Computed values

[r²SCAN] Pb3Sr2 [P4/mbm, No. 127]: bulk modulus = 34 GPa
[r²SCAN] CrN2 [P-6m2]: bulk modulus = 347 GPa [experiment: CrN2 (P63/mmc): bulk modulus = 286 GPa (in situ high-pressure X-ray diffraction)]
[r²SCAN] Ga6NiLa [P4/mmm, No. 123]: bulk modulus = 90 GPa
[MACE-MPA-0 (machine-learned potential)] Cu4PtAg4 [I4/mmm]: bulk modulus = 107 GPa